NaVMoO6 (Cm) / r2SCAN / mass per unit volume 3.81 g/cm³ / ΔE vs. competing phases 3 meV per atom / cohesive energy E_c 5.47 eV atom⁻¹
strontium lanthanum scandium oxide (SrLaScO4) (Cmcm) / r2SCAN, of the electrons alone, at long wavelengths / index of refraction 2.123 / optical birefringence 0.170
MgGeN2 (P3m1) / LDA (remark: doubtful) / hole effective mass m_h* harmonically averaged over directions 0.496 mₑ
lithium calcium americium hydride (Li2CaAmH6) (Fm-3m) / r2SCAN / G 54.8 GPa / Young's modulus 122 GPa
sodium manganese oxide (Na4Mn2O5) (Fddd) / r2SCAN / theoretical smallest direct gap 2.00 eV
nickel aluminum fluoride (NiAlF6) (P-1) / r2SCAN+U / magnetic moment 0.0 μ_B/atom
barium calcium iridium hydride (BaCaIrH7) (P3m1) / PBE / mass per unit volume 4.93 g/cm³ / ΔE vs. competing phases 8 meV per atom / cohesive energy E_c 3.26 eV atom⁻¹
Ba-Cd-Zn compound Ba2CdZn (Fm-3m) / PBEsol with the coupling to phonons / Sommerfeld coefficient 9.79 mJ/(mol K²)
Ti-Nb-Cu-Sn compound TiNb11CuSn3 (Pmm2) / r2SCAN / mass per unit volume 8.54 g/cm³ / ΔE vs. competing phases 56 meV per atom / cohesive energy E_c 5.68 eV atom⁻¹ / density of states at the Fermi level 1.13 per eV per atom
yttrium palladium antimonide (YPd2Sb) (Fm-3m), (100) surface plane / r2SCAN / E_surf 1.1 J/m^2
B1 KBr / PBE / relative permittivity ε_r (electronic contribution, averaged over directions) 2.499 / directionally averaged long-wavelength refractive index 1.581 / Δn (n_e − n_o) 0.000; vs experiment: electronic permittivity 2.33 (NaCl structure, square of refractive index), refractive index 1.5594 (fcc, at 589 nm)
ScAg2 (I4/mmm) / PBE / atomic volume 19 Å³ per atom
GeSi3 (P-4m2), +1.2% biaxial strain in the (110) plane / PBE / atomic volume 22 Å³ per atom
GaAlAsP (Cm) / r2SCAN / mass per unit volume 3.897 g/cm³ / mean nearest-neighbour distance 2.389 Å / a 6.821 Å / length of lattice vector b 11.81 Å / unit cell dimension c 6.819 Å / interaxial angle β in the conventional cell 109.5 deg
zinc-blende SiC, pH: 7 / a Pourbaix diagram (r2SCAN, with tabulated energies of ions and oxides) / Pourbaix decomposition energy at pH 7 and 1.23 V 6.40 eV atom⁻¹ / fraction of non-O, non-H atoms dissolved or released as gas at pH 7 and 1.23 V 100 % / volume of oxygen-bearing solid decomposition products relative to the original volume at 1.23 V and pH 7 0.0
manganese iron oxide (MnFe2O4) (C2/m) / r2SCAN+U / ΔE_f -1.8 eV atom⁻¹; vs experiment: MnFe2O4 (spinel, Fd-3m): formation enthalpy -292.8 kcal/mol, or -1.814 eV/atom (298 K, galvanic cell EMF)
sodium barium mercury phosphide (Na2BaHgP2) (Pmc2_1) / r2SCAN+rVV10 / magnetic moment 0.0 μ_B/atom
K2Sn2SbAs (Pmc21) / r2SCAN / atomic volume 34 Å³ per atom
MnPtF6 (R-3), transition: Néel / r2SCAN fit to orders / paramagnetic Curie temperature θ_p by total-energy mapping of magnetic orders -55 K / magnon bandwidth W from a fit to the energies of magnetic configurations 6 meV / spin-wave velocity v_sw from exchange constants fitted to different magnetic orders 3.8 km s⁻¹
GaAlP2 (P3m1) / PBEsol / ΔE_f -0.5 eV atom⁻¹
B2 ScPt / r2SCAN+rVV10 / mass per unit volume 11.37 g/cm³ / cohesive energy E_c 6.46 eV atom⁻¹ / density of states at the Fermi level 0.54 per eV per atom
CuSbTe2 (R3m) / HSE06 / atomic volume 29 Å³ per atom
CsFeO2 (I-42d) / PBE / atomic volume 19 Å³ per atom
Li4P2S6 (P-31m) / HSE06+D3 / magnetic moment 0.0 μ_B/atom
Ce2Ag8Al9 (R-3m) / PBE / ΔE_f -0.2 eV atom⁻¹
sodium iron oxide (NaFeO2) (C2/m) / PBE / max. atomic spin moment m_s 3.802 μ_B; vs experiment: NaFeO2 (β, Pna21): ordered moment 4.2 μB (for Fe, 290 K)
CsCl-type LuCd / PBEsol / electronic density of states near the Fermi level (within about 0.2 eV) 0.788 states/eV per atom / mean Fermi speed 4.650 10⁵ m/s / G_H 32.07 GPa / Young's modulus (Voigt–Reuss–Hill average) 83.42 GPa / c11 88.96 GPa / c12 60.22 GPa
rock-salt ZnS (Fm-3m) / LDA / atomic volume 15 Å³ per atom; vs experiment: ZnS (P63mc): volume 19.81 Å³/atom (diffraction)
actinium copper germanide (AcCuGe) (P6_3/mmc) / r2SCAN / mass per unit volume 8.38 g/cm³ / ΔE vs. competing phases -60 meV per atom / cohesive energy E_c 4.44 eV atom⁻¹ / density of states at the Fermi level 0.19 per eV per atom
MoSeTe (Pmn2_1) / LDA (remark: doubtful: it includes the strain energy of another functional's geometry) / ΔE_f -0.4 eV atom⁻¹
lanthanum beryllium chloride (La3BeCl3) (Pm-3m) / r2SCAN+rVV10 / ΔE vs. competing phases 31 meV per atom / density of states at the Fermi level 0.25 per eV per atom
thallium cadmium fluoride (Tl2CdF4) (I4/mmm) / r2SCAN+rVV10 / mass per unit volume 7.93 g/cm³ / ΔE vs. competing phases 23 meV per atom / cohesive energy E_c 3.51 eV atom⁻¹